First-principles data

B3LYP predicts that the barium iron selenide BaFe2Se3 in Pnma has a spin moment per Fe atom of 3.36 Bohr magnetons. Measurements on it find an ordered moment of 2.75 μB (for Fe, at 5 K, by neutron diffraction, on a powder).